## CdHg2SeO6 (P-1, Z = 2, diffraction)
Experimental results
volume of the unit cell: 306 Å³

## CeMgPt (P-62m, 9 atoms per cell, diffraction)
Experimental results
volume of the unit cell: 204 Å³

## Nb2P3O12 (R-3c, hexagonal axes, Z = 6, diffraction)
Experimental results
volume of the unit cell: 1450 Å³

## Ni2B (CuAl2 type (C16), I4/mcm, 12 atoms per cell)
Experimental results
volume of the unit cell: 105 Å³

## MnRuP (hexagonal Fe2P-type, P-62m, 9 atoms per cell, 300 K, synchrotron powder XRD)
Experimental results
volume of the unit cell: 119 Å³

## C8H16Au2N8Ni (C2/m, 70 atoms per cell, 193 K, diffraction)
Experimental results
volume of the unit cell: 764 Å³

## Mg4P6SN12 (I-43m, 46 atoms per cell, diffraction)
Experimental results
volume of the unit cell: 569 Å³

## TlBa2Ca2Cu3O9 (Tl-1223, P4/mmm, Z = 1)
Experimental results
volume of the unit cell: 230 Å³

## BiBr (C2/m, Z = 16, diffraction)
Experimental results
volume of the unit cell: 1080 Å³

## Sn (α, Fd-3m, 8 atoms per cell)
Experimental results
volume of the unit cell: 271 Å³

## ZnAl2O4 (Fd-3m, Z = 8, polycrystal, powder X-ray diffraction)
Experimental results
volume of the unit cell: 527 Å³

## Ba (Im-3m, 2 atoms per cell, 293 K)
Experimental results
volume of the unit cell: 127 Å³